Simulation summary

| crystal | symmetry | system | functional | remark | result | observed |
|---|---|---|---|---|---|---|
| AgSnAsTe3 | P2_1/m | - | r²SCAN with spin–orbit coupling | - | valence spin splitting 0.00 meV; valence spin splitting coefficient α 0.00 eV Å; conduction spin splitting 0.00 meV; conduction spin splitting coefficient α 0.00 eV Å | - |
| Li2Cu2TeO6 | C2/m | - | r²SCAN | - | net magnetic moment 0.00 μB/atom | - |
| Ruddlesden-Popper Ba2ZrO4 | I4/mmm | - | r²SCAN | - | volume 16.9 Å³/atom | volume 17.16 Å³/atom (diffraction) |
| La5Ge4 | Pnma | - | r²SCAN | - | shear modulus 26.9 GPa; Young's modulus 69.6 GPa; Poisson ratio 0.29; density 6.27 g/cm³; hydrostatic bulk modulus 56.3 GPa; universal anisotropy index 1.0 | - |
| SrCa3Ag | Cm | - | r²SCAN | - | nearest neighbours (Ca–Ag) 3.05 Å; nearest neighbours (Sr–Ag) 3.30 Å | - |
| BaTi6O12 | C2/m | - | r²SCAN+U | - | nearest neighbours (Ti–O) 1.91 Å; nearest neighbours (Ba–O) 2.80 Å | - |
| MgZn4Se5 | R-3m | - | SevenNet-0 (machine-learned potential) | - | lowest optical phonon at the zone centre (negative if imaginary) -27.38 cm⁻¹ | - |
| GaAlN2 | Pmc2_1 | - | r²SCAN | - | rms displacement along one axis at 0 K (Ga) 0.035 Å; rms displacement along one axis at 0 K (Al) 0.042 Å; rms displacement along one axis at 0 K (N) 0.048 Å | - |
| AgCu | P6_3/mmc | constrained to the SnCu lattice | r²SCAN | - | mean distance to the nearest neighbour 2.601 Å; mean distance from the Ag site to its 6 nearest neighbours 2.700 Å | - |
| a-Si0.85Al0.15O0.77N0.77 | - | - | r²SCAN+rVV10 | a learned potential made the glass | electronic dielectric constant 3.22; static dielectric constant 6.90 | - |
| RbHg3F7 | C2/m | - | r²SCAN shifted to the HSE06 gap | - | refractive index at 589 nm (at 38° from a) 1.71; refractive index at 589 nm (at 15° from c) 1.71; refractive index at 589 nm (along b) 1.76 | - |
| Na2ThPa2Te6 | C2/m | - | r²SCAN+rVV10 | - | quadrupole coupling size (Th) 168 MHz; highest NQR line (Th) 50.2 MHz | - |
| InAuSb2 | Pmm2 | - | PET-OMAD-S (machine-learned potential) | doubtful: the cells may differ in a second way, such as a distortion that only some of them made, so their differences needn't come from the stated change | formation energy 0.03 eV/atom | - |
| Ca2AuSb | Fm-3m | - | r²SCAN | - | bulk modulus 49 GPa | - |
| Ba2Sr6Ca | C2/m | - | MACE-MPA-0 (machine-learned potential) | - | volume 55.1 Å³/atom | - |
| Fe2Pd5Cu | I4/mmm | - | r²SCAN | - | field gradient Vzz (Fe) -1.80 ×10²¹ V/m²; field gradient's asymmetry (Fe) 0.96; field gradient Vzz (Cu) -2.75 ×10²¹ V/m²; field gradient's asymmetry (Cu) 0.00; quadrupole coupling size (Cu) 14.6 MHz; highest NQR line (Cu) 7.32 MHz | - |